Crystal, Space group, Case, Functional, Remark, Result, experiment
rhombohedral SrNiCuZn, "R3m, rhombohedral", -, DFT (PBEsol), -, lowest optical phonon at the zone centre (negative if imaginary) 68.00 cm⁻¹, -
monoclinic NiRhB, "C2/m, monoclinic", -, r2SCAN meta-GGA, "metallic, and in good metals electrons carry most of the heat", bulk over shear modulus 3.63; longitudinal sound speed 6.06 km/s; transverse sound speed 2.72 km/s; mean sound speed 3.07 km/s; Debye temperature 424 K; minimum lattice thermal conductivity 1.4 W/(m K), -
monoclinic FeInVF6, "C2, monoclinic", -, r2SCAN+U, -, field gradient Vzz (Fe) 17.7 ×10²¹ V/m²; field gradient's asymmetry (Fe) 0.19; field gradient Vzz (In) -2.07 ×10²¹ V/m²; field gradient's asymmetry (In) 0.11; quadrupole coupling size (In) 38.7 MHz; highest NQR line (In) 6.44 MHz, -
rhombohedral NaGaSn2Cl6, "R3, rhombohedral", -, r2SCAN+rVV10, -, volume 28.3 Å³/atom, -
PdSiS3, C2/m, "Fe substituting for Pd, 1 in 6", r2SCAN meta-GGA, -, net spin moment of the cell 4 μB; largest spin moment on one atom 3.458 μB, -
ScNbIr2Sb2, Pmn21, -, r2SCAN meta-GGA, -, quadrupole coupling size (Nb) 8.38 MHz; highest NQR line (Nb) 1.33 MHz, -
orthorhombic Mn2FeGe3, "P2_12_12_1, orthorhombic", -, r2SCAN meta-GGA, -, density 7.75 g/cm³; energy above competing phases 123 meV/atom; cohesive energy 3.80 eV/atom; states at Fermi level 0.56 per eV per atom, -
PdPt2Ga2, R-3m, -, r2SCAN meta-GGA, -, unscreened plasma energy of free electrons 6.12 eV; least unscreened plasma energy over polarisations 4.73 eV; lowest plasmon 12.88 eV; plasmonic quality −ε1/ε2 at 633 nm 0.55; sunlight absorbed by an opaque piece 38 %; daylight through a 10 nm film 35 %, -
AlPS4, P-42c, interstitial H, HSE06 hybrid DFT, further charges may be stable, transition level above valence band (+1/-1) 1.95 eV; transition level below conduction band (+1/-1) 1.78 eV, -
orthorhombic Ca4ZnGa3, "Pmm2, orthorhombic", -, r2SCAN meta-GGA, -, colour CIELAB (L*) 79; colour CIELAB (a*) 9; colour CIELAB (b*) 2; colour CIELAB (C*) 9, -
hexagonal LiV3B8, "P6/mmm, hexagonal", spin-orbit: if heavy, r2SCAN with the coupling to phonons, -, "Sommerfeld coefficient γ in r2SCAN, with any correction for spin-orbit coupling 9.99 mJ/(mol K²)", -
orthorhombic FeRuO4, "Imm2, orthorhombic", -, r2SCAN meta-GGA, doubtful: the cell isn't fully relaxed, volume 10.0 Å³/atom, -
Mn3GeN, Cmcm, -, r2SCAN meta-GGA, -, log moment slope with log volume 0.82; hydrostatic bulk modulus 83.7 GPa, -
La3CoO, Pm-3m, -, MVS, -, density of states within about 0.2 eV of the Fermi level 1.144 states/eV per atom; spin polarisation near the Fermi level -6.04 %; largest spin moment on one atom 2.237 μB, -
monoclinic Bi(SO4)F, "C2/m, monoclinic", -, r2SCAN meta-GGA, -, energy above hull 12 meV/atom; cohesive energy 4.17 eV/atom; density 5.24 g/cm³; formation energy with spin-orbit coupling -1.588 eV/atom, -
orthorhombic In4PAsBi2, "Amm2, orthorhombic", -, PBEsol+D3, -, formation energy -0.01 eV/atom, -
monoclinic Hg2AsCl2, "C2/m, monoclinic", -, r2SCAN+rVV10 shifted to the HSE06 gap, -, refractive index at 589 nm (at 31° from c) 2.58; refractive index at 589 nm (along b) 2.82; refractive index at 589 nm (at 38° from a) 2.84, -
SC16 GaAs, "Pa-3, cubic", hole carriers, r2SCAN with spin–orbit coupling, "The undoped crystal's own electrons and holes change the coefficient by 10 μV/K or more up to 10¹⁹ per cm³ at 300 K, up to 10¹⁹ at 600 K and up to 10²⁰ at 900 K, and the second set's often at heavier doping and lower temperature too. Those values, of which some even have their sign reversed, hang on the gap, and on giving electrons and holes the same relaxation time. r2SCAN can close a real gap", highest power factor over relaxation time (300 K) 4.6 ×10¹⁰ W/(m K² s); highest power factor over relaxation time (600 K) 16 ×10¹⁰ W/(m K² s); highest power factor over relaxation time (900 K) 31 ×10¹⁰ W/(m K² s), -
C18H28FeN14O2Se2, P-1, -, r2SCAN+rVV10, -, electron mass (at 18° from c) 4.6 m_e; electron mass (at 20° from [1−1−1]) 15 m_e; electron mass (at 10° from [110]) 20 m_e, -
rock-salt SrTe, Fm-3m, -, r2SCAN+rVV10, -, distance to the next valence band 0.00 eV, -
triclinic CsH5P2O8, "P-1, triclinic", -1.5% (100) biaxial strain, r2SCAN meta-GGA, -, calculated band gap 6.38 eV, -
melilite-type Pr2Be2SiO7, -, -, r2SCAN meta-GGA, 4f levels left out, calculated least direct gap 5.55 eV, -
Ag4BeF6, Cc, -, r2SCAN meta-GGA, -, energy above hull 16 meV/atom; cohesive energy 3.66 eV/atom; density 6.16 g/cm³, -
monoclinic MnFeF5, "C2/c, monoclinic", -, r2SCAN+U, -, rms displacement along one axis at 298 K (Mn) 0.105 Å; rms displacement along one axis at 298 K (Fe) 0.086 Å; rms displacement along one axis at 298 K (F) 0.146 Å, -
orthorhombic LaRhO3, "Pnma, orthorhombic", 600 K, r2SCAN meta-GGA, -, frequency below which heat is carried (50%) 66 cm-1; frequency below which heat is carried (90%) 211 cm-1, -
trigonal AcCrPoO6, "P-31c, trigonal", -, r2SCAN meta-GGA, -, electron density of states mass 2.0 m_e; effective density of conduction states at 300 K 7.3e+19 per cm³; distance to the next conduction band of its spin 0.03 eV; hole mass 5.9 m_e; hole density of states mass 7.0 m_e; effective density of valence states at 300 K 4.7e+20 per cm³, -
monoclinic HfIn, "P2_1/m, monoclinic", -, r2SCAN meta-GGA, -, density 11.27 g/cm³; mean distance to the nearest neighbour 3.054 Å; lattice constant a 3.116 Å; lattice constant b 5.187 Å; lattice constant c 5.350 Å; β of the conventional cell 90.02 °, -
rhombohedral Ba2IrAl2, "R-3m, rhombohedral", -, r2SCAN meta-GGA, -, plasma frequency 3.08 eV; rms Fermi velocity 4.65 ×10⁵ m/s; resistivity times mean free path 29.6 ×10⁻¹⁶ Ω m²; lowest plasma frequency 0.59 eV; highest plasma frequency 3.75 eV; resistivity times mean free path along best axis 20.3 ×10⁻¹⁶ Ω m², -
triclinic C28H40N4O4, "P-1, triclinic", -, r2SCAN+rVV10, -, mean Bader basin volume (C) 9.0 Å³; mean Bader basin volume (H) 6.1 Å³; mean Bader basin volume (O) 17.7 Å³; mean Bader basin volume (N) 12.9 Å³, -
orthorhombic Mg3Co2Ga3, "Pnma, orthorhombic", -, r2SCAN meta-GGA, -, net magnetic moment 0.00 μB/atom, -
Ba2LaBiO6, R-3, -, WC, -, calculated band gap 2.21 eV, Ba2LaBiO6 (C2/m): band gap = 1.6 eV (optical absorption)
Ba2CaSeO6, Fm-3m, -, HSE06 hybrid DFT, -, volume 13.7 Å³/atom, -